Within MACE-MPA-0 (machine-learned potential), ordered MgSiP0.5Sb1.5 (#5) is found to have a volume of 27.8 Å³/atom.
In experiments on MoTe2 (P63/mmc), the volume is 24.96 Å³/atom (diffraction). Within rev-vdW-DF2, 2H-molybdenum ditelluride (#194) is found to have a volume of 25.4 Å³/atom.
ordered Hg0.75Zn0.25Se0.5Te0.5 (#160) was studied in DFT (PBEsol), where its volume equals 30.1 Å³/atom.
Within DFT (r2SCAN), Zr6CSb (R-3) is found to have a volume of 21.0 Å³/atom.